r²SCAN+U run on TbCu3Fe4O12 in Im-3, cubic (remark: without LO-TO splitting) finished: highest zone-center phonon frequency = 608 cm-1
SevenNet-l3i5 (machine-learned potential) run on MgSc2GeO6 in P-3m1 (remark: without LO-TO splitting) finished: highest zone-center phonon frequency = 763 cm-1
DFT (r2SCAN) run on AgCu in P4/mmm, tetragonal (remark: without LO-TO splitting) finished: highest zone-center phonon frequency = 199 cm-1
PET-MAD-S 1.6 (machine-learned potential) run on Hf2RuPdAs2 in I-42d, tetragonal (remark: without LO-TO splitting) finished: highest zone-center phonon frequency = 228 cm-1
DFT (r2SCAN) run on TaCu2Al in P4/mmm, tetragonal (remark: without LO-TO splitting) finished: highest zone-center phonon frequency = 299 cm-1
PET-OMat-S (machine-learned potential) run on LaPd4Zn in Cmmm, orthorhombic, -1.5% equibiaxial strain in (100) (remark: without LO-TO splitting) finished: highest zone-center phonon frequency = 251 cm-1
PET-OMAD-S+D3(BJ) (machine-learned potential) run on paraguanajuatite (Bi2Se3), -4.5% [0001] uniaxial strain, lateral dimensions fixed (remark: without LO-TO splitting) finished: highest zone-center phonon frequency = 190 cm-1; vs observed: unstrained Bi2Se3 (R-3m): highest zone-centre phonon = 173 cm⁻¹ (Raman)
SevenNet-l3i5 (machine-learned potential) run on NbRh2Cu in Fm-3m (remark: without LO-TO splitting) finished: highest zone-center phonon frequency = 165 cm-1
DFT (r2SCAN) run on CaMo2O4 in I4_1/amd, tetragonal, +2.4% uniaxial deformation along [100] (remark: without LO-TO splitting) finished: highest zone-center phonon frequency = 589 cm-1
WC run on stannite-type Cu2ZnGeTe4, +1.5% uniaxial deformation along [100] (remark: without LO-TO splitting) finished: highest zone-center phonon frequency = 230 cm-1
PET-OMAD-S (machine-learned potential) run on Y3Rh2Ag in P4/mmm, +0.75% biaxial strain in the (001) plane (remark: without LO-TO splitting) finished: highest zone-center phonon frequency = 185 cm-1
DFT-PBEsol run on Sr2Au3Pb in R-3m, rhombohedral, lattice fixed to that of Sr2Au3Ge (remark: without LO-TO splitting) finished: highest zone-center phonon frequency = 189 cm-1
DFT-PBEsol run on monoclinic Y2O3, +2.25% [100] uniaxial strain, lateral dimensions fixed (remark: without LO-TO splitting) finished: highest zone-center phonon frequency = 588 cm-1; vs observed: unstrained Y2O3 (Ia-3): highest zone-centre phonon = 592 cm⁻¹ (powder, Raman)
r²SCAN+rVV10 run on Ba3YSb3 in C2/c (remark: without LO-TO splitting) finished: highest zone-center phonon frequency = 162 cm-1
DFT (r2SCAN) run on VPd in P4/mmm, tetragonal (remark: without LO-TO splitting) finished: highest zone-center phonon frequency = 239 cm-1
HSE12s+SOC run on ZrZnPb2 in P4/mmm, tetragonal, P = 1.5 GPa (remark: without LO-TO splitting) finished: highest zone-center phonon frequency = 162 cm-1